{"formula": "SmSF (PbFCl type, P4/nmm, Z = 2, X-ray powder diffraction)", "source": "experimental", "unit-cell volume": "103 Å³, or 17.17 Å³ per atom"}
{"formula": "C11H7Cl3N2O (P-1, Z = 2, 294 K, diffraction)", "source": "experimental", "unit-cell volume": "608.1 Å³, or 12.67 Å³ per atom"}
{"formula": "CaF2 (Pnma, 12 atoms per cell, single crystal, single-crystal X-ray diffraction)", "source": "experimental", "unit-cell volume": "152.7 Å³, or 12.73 Å³ per atom"}
{"formula": "KAu(CN)2 (R-3, hexagonal axes, Z = 9)", "source": "experimental", "unit-cell volume": "1210 Å³, or 22.41 Å³ per atom"}
{"formula": "Na2SO3 (G3_2, P-3, Z = 2)", "source": "experimental", "unit-cell volume": "157.1 Å³, or 13.09 Å³ per atom"}
{"formula": "YFe12 (ThMn12 type, I4/mmm, Z = 2, powder, XRD)", "source": "experimental", "unit-cell volume": "341.6 Å³, or 13.14 Å³ per atom"}
{"formula": "Ag (fcc, Fm-3m, 4 atoms per cell)", "source": "experimental", "unit-cell volume": "68.22 Å³, or 17.05 Å³ per atom"}
{"formula": "SrPd3Si2 (orthorhombic ErRh3Si2-type, Imma, 24 atoms per cell, single crystal, 300 K, Imma setting, single-crystal XRD)", "source": "experimental", "unit-cell volume": "418.8 Å³, or 17.45 Å³ per atom"}